At the r2SCAN level, Au5Si (Cm, monoclinic) shows an energy above the convex hull of 89 meV per atom, a cohesive energy (E_coh) of 3.56 eV/atom, a DOS at E_F of 0.25 per eV per atom, a bare Sommerfeld coefficient of 3.48 mJ/(mol K²), a volumetric mass density of 15.94 g cm⁻³ and a formation energy E_f calculated with spin–orbit coupling (SOC) of 0.070 eV/atom.
According to r2SCAN, ordered Ba0.75Ca0.25Zn2 (P3m1, trigonal) has an energy above the convex hull of 73 meV per atom, a cohesive energy (E_coh) of 1.84 eV/atom, a DOS at E_F of 0.50 per eV per atom, a bare Sommerfeld coefficient of 3.51 mJ/(mol K²) and a volumetric mass density of 5.69 g cm⁻³.
At the r2SCAN+rVV10 level, BiPt2Se3 (P-3m1) shows an energy above the convex hull of 41 meV per atom, a cohesive energy (E_coh) of 4.19 eV/atom, a DOS at E_F of 0.39 per eV per atom, a bare Sommerfeld coefficient of 5.58 mJ/(mol K²), a volumetric mass density of 10.51 g cm⁻³ and a formation energy E_f calculated with spin–orbit coupling (SOC) of -0.368 eV/atom.
At the r2SCAN level, Sr2Au6In (P-3m1, trigonal) shows an energy above the convex hull of 21 meV per atom, a cohesive energy (E_coh) of 3.55 eV/atom, a DOS at E_F of 0.32 per eV per atom, a bare Sommerfeld coefficient of 6.75 mJ/(mol K²), a volumetric mass density of 11.9 g cm⁻³ and a formation energy E_f calculated with spin–orbit coupling (SOC) of -0.589 eV/atom.
According to r2SCAN, Sc5Bi (Cmmm, orthorhombic) has an energy above the convex hull of 76 meV per atom, a cohesive energy (E_coh) of 3.99 eV/atom, a DOS at E_F of 0.89 per eV per atom, a bare Sommerfeld coefficient of 12.54 mJ/(mol K²), a volumetric mass density of 4.93 g cm⁻³ and a formation energy E_f calculated with spin–orbit coupling (SOC) of -0.234 eV/atom.
According to r2SCAN, V12AuAl3 (Pmmm, orthorhombic) has an energy above the convex hull of 64 meV per atom, a cohesive energy (E_coh) of 4.57 eV/atom, a DOS at E_F of 1.12 per eV per atom, a bare Sommerfeld coefficient of 42.2 mJ/(mol K²), a volumetric mass density of 6.57 g cm⁻³ and a formation energy E_f calculated with spin–orbit coupling (SOC) of -0.185 eV/atom.
At the r2SCAN level, LaZr3 (P4/mmm, tetragonal) shows an energy above the convex hull of 132 meV per atom, a cohesive energy (E_coh) of 5.12 eV/atom, a DOS at E_F of 1.29 per eV per atom, a bare Sommerfeld coefficient of 12.16 mJ/(mol K²) and a volumetric mass density of 6.54 g cm⁻³.
According to r2SCAN, PuH2 (Fm-3m) has an energy above the convex hull of 0.0 meV per atom, a cohesive energy (E_coh) of 3.27 eV/atom, a DOS at E_F of 0.016 per eV per atom, a bare Sommerfeld coefficient of 0.12 mJ/(mol K²), a volumetric mass density of 10.77 g cm⁻³ and a formation energy E_f calculated with spin–orbit coupling (SOC) of -0.622 eV/atom. As measured, it has a density of 10.4 g/cm³ (298 K) and a formation enthalpy of -154.8 kJ/mol, or -0.5348 eV/atom.